First-principles data

We ran SevenNet-l3i5 (machine-learned potential) on Ru2VO6 (No. 65) (remark: doubtful: it relaxed to a cell whose proportions differ from the given one's by over 8%) and found that its θD from the mean sound velocity is 498.0 K. We ran PBEsol on Co3Ge (No. 221) and found that its average DOS within approximately ±0.2 eV of the Fermi level is 1.665 states/eV per atom, its average electron speed at the Fermi level is 1.443 10⁵ m/s, its spin polarization near the Fermi level is -56.44 %, its G_VRH is 85.74 GPa, its modulus of elasticity (Hill average) is 215.6 GPa and its elastic stiffness constant C11 is 227.8 GPa. When tetragonal TiSb2(101) with a tetragonal Co2B(110) overlayer is calculated with r²SCAN+rVV10, the work of separation W_sep is 3.26 J/m2, the d_min (film–substrate) is 2.33 angstrom and the contact potential difference Φ(Co2B) − Φ(TiSb2) is 0.39 eV. We ran MACE-MPA-0 (machine-learned potential) on Zr6MnInBi (No. 174) and found that its enthalpy of formation is -0.26 eV/atom. We ran r2SCAN on Hf3Zr (No. 194) and found that its N(EF) including spin-orbit coupling is 0.66 per eV per atom and its cohesive energy including spin-orbit coupling is 5.91 eV/atom. We ran r2SCAN on Ti2CrGe2 (No. 127) (remark: metallic, and in good metals electrons carry most of the heat) and found that its B/G is 1.35, its P-wave velocity VP is 6.19 km s⁻¹, its vt is 3.78 km s⁻¹, its Debye velocity is 4.18 km s⁻¹, its Debye temperature (ΘD) is 498 K and its minimum lattice contribution to the thermal conductivity is 1.2 W m-1 K-1. We ran r²SCAN + SOC on CrTi3S6 (No. 163) and found that its magnetocrystalline anisotropy energy per unit volume is -0.099 MJ/m³ and its magneto-crystalline anisotropy energy E_MCA is -0.11 meV per magnetic atom. We ran r2SCAN on MnFeRhAl (P-4m2) and found that its average net Bader charge per Mn atom is 0.59 e, its average net Bader charge per Fe atom is -0.35 e, its average net Bader charge per Rh atom is -1.93 e and its average net Bader charge per Al atom is 1.69 e. When C13H11NO3S (No. 2) is calculated with r²SCAN + SOC, the valence-band spin splitting is 0.00 meV, the VB spin-splitting coefficient α is 0.00 eV Å, the conduction band spin-splitting energy is 0.00 meV and the CB spin-splitting coefficient α is 0.00 eV Å. When AuCr on amorphous Al2O3 is calculated with r2SCAN (remark: a learned potential made the glass; this method failed a lab check: effective work function on HfO₂), the gate electrode EWF is 4.564 eV. We ran r²SCAN and r²SCAN+rVV10 on Rb3SmP2S8 (P21) and found that its index of refraction (polarization at polar angle 43° from z, azimuth 180° from x) is 1.911, its n (E ∥ b) is 2.035 and its index of refraction (polarization at polar angle 47° from z, azimuth 0° from x) is 2.047. When BaGa3Si (I4mm) is calculated with rev-vdW-DF2, the average DOS within approximately ±0.2 eV of the Fermi level is 0.222 states/eV per atom. We ran RPBE on chromium germanium carbide MAX phase (No. 194) and found that its isotropic shear modulus is 84.3 GPa, its aggregate Young's modulus is 216 GPa, its polycrystalline Poisson's ratio ν is 0.282, its elastic stiffness constant C11 is 266 GPa, its elastic stiffness constant C12 is 120 GPa and its elastic stiffness constant C13 is 104 GPa. Experimentally, it has a shear modulus of 80 GPa (ultrasound), a Young's modulus of 208 GPa (211 MAX phase) and a Poisson's ratio of 0.29 (211 MAX phase). When Ca2MgPtO6 (P21/c) is calculated with r2SCAN, the shear modulus G is 68.8 GPa, the tensile modulus is 178 GPa, the Poisson's ratio ν is 0.29, the mass density is 5.70 g/cc, the modulus of hydrostatic compression is 145 GPa and the elastic anisotropy index Aᵁ is 0.10. When a Se substitutional on S (SeS) in arsenopyrite iron arsenic sulfide (in the growth that favours it most) is calculated with r²SCAN with HSE06 band edges, the formation energy with the Fermi level at midgap is 0.37 eV. When GeSi3C6 (Cm) is calculated with r²SCAN+SOC, the mean atomic volume is 9.8 Å^3/atom.